Simulation summary

r2SCANh run on CuSiO3 (Pmma) finished: r2SCANh band gap = 3.27 eV, Eg,dir − Eg (r2SCANh) = 0.43 eV [expt.: CuSiO3 (dehydrated dioptase, R-3): band gap 3.52 eV (powder, 300 K, UV-VIS reflectance)]